DFT results

rhombohedral BN4PSi (R3) | r2SCAN meta-GGA | energy above hull (E_hull) 26 meV atom⁻¹ | cohesive energy per atom 5.73 eV/atom | density ρ 2.55 g/cm^3
orthorhombic Ge2MoNb3Si2 (Pmm2) | DFT-LDA | volume per atom 16 Å³ per atom
rhombohedral Cu2PtRh (R-3m) | r2SCAN + spin-orbit coupling | Pt orbital moment for magnetization along the c axis 0.007 μ_B | orbital moment per Pt atom (M ∥ a) 0.010 μ_B
tetragonal MgPd3Sn4Sr2 (P-4m2) | r2SCAN meta-GGA | Sr 4d partial density of states at the Fermi level per eV per Sr atom 0.43 | Pd 4d partial density of states at the Fermi level per eV per Pd atom 0.27 | Sn 5s partial density of states at the Fermi level per eV per Sn atom 0.057 | Sn 5p partial density of states at the Fermi level per eV per Sn atom 0.60
orthorhombic Ca4F5N (Immm), holes | HSE06 + spin-orbit coupling | Seebeck coefficient at 600 K and a carrier concentration of 1e+18 cm⁻³ 769 μV K⁻¹ | Seebeck coefficient at 600 K and a carrier concentration of 1e+19 cm⁻³ 571 μV K⁻¹ | Seebeck coefficient at 600 K and a carrier concentration of 1e+20 cm⁻³ 374 μV K⁻¹ | Seebeck coefficient at 600 K and a carrier concentration of 1e+21 cm⁻³ 184 μV K⁻¹
trigonal InMg2Sr3 (P-3m1) | r2SCAN, for the best-conducting or the mean polarisation | energy ħω_pl of the lowest plasma resonance (highest-conductivity or mean polarisation) 9.77 eV
tetragonal K2O12SrV4 (P4/nbm) | HSE06, on the structure from r2SCAN | high-frequency dielectric constant (HSE06) 2.95
YMgZn10 (Pmmm) | r2SCAN meta-GGA | reflectivity for light of wavelength 450 nm 63 % | reflectivity for light of wavelength 550 nm 63 % | reflectivity for light of wavelength 633 nm 62 % | reflectivity for light of wavelength 650 nm 62 %
orthorhombic SnZr4 (Imma) | r2SCAN meta-GGA | stiffness coefficient c11 144 GPa | stiffness coefficient c12 67.1 GPa | stiffness coefficient c13 91.4 GPa | stiffness coefficient c22 202 GPa | stiffness coefficient c23 47.3 GPa | stiffness coefficient c33 169 GPa
hexagonal At2H12Sr7 (P-6) | r2SCAN meta-GGA | volume per atom 18 Å³ per atom
Cr3Si-type PtTi3, -2% isotropic strain within the (111) plane | HSEsol+SOC | volume per atom 15 Å³ per atom [observed: unstrained PtTi3 (Pm-3n): volume = 15.91 Å³/atom (diffraction)]
LiO (10-10) [P63/mmc]/LiF (100) [Fm-3m] | r2SCAN+rVV10 | ideal work of separation 0.358 J/m2 | minimum distance across the interface d_min 1.93 angstrom | dipole potential step across the interface -0.0472 eV